Simulation summary

LiCuVO4 (Imma) was studied in r²SCAN, where its band gap pressure coefficient equals -63.4 meV/GPa, its calculated volume deformation potential of the band gap aV equals 5.79 eV, its calculated logarithmic volume derivative of the minimum direct bandgap equals 5.04 eV, its logarithmic derivative of the magnetic moment with respect to volume equals 0.04 and its bulk modulus B equals 91.4 GPa.

orthorhombic ordered CuSe0.75S0.25 (Pmn21) was studied in HSE06, where its calculated band-gap energy equals 0.0 eV.

tetragonal AlAs3Pt7Sr2 (I-4m2) was studied in r²SCAN, where its average Bader volume per Sr atom equals 16.8 Å^3, its average Bader volume per Pt atom equals 21.3 Å^3, its average Bader volume per Al atom equals 5.9 Å^3 and its average Bader volume per As atom equals 17.6 Å^3.

orthorhombic AsS (arsenic(II) sulfide) (P212121) was studied in r2SCAN+rVV10, where its bulk modulus B equals 9 GPa. Experimentally, AsS (P21/c) has a bulk modulus of 10.5 GPa (single crystal, hydrostatic single-crystal X-ray diffraction to 5.4 GPa).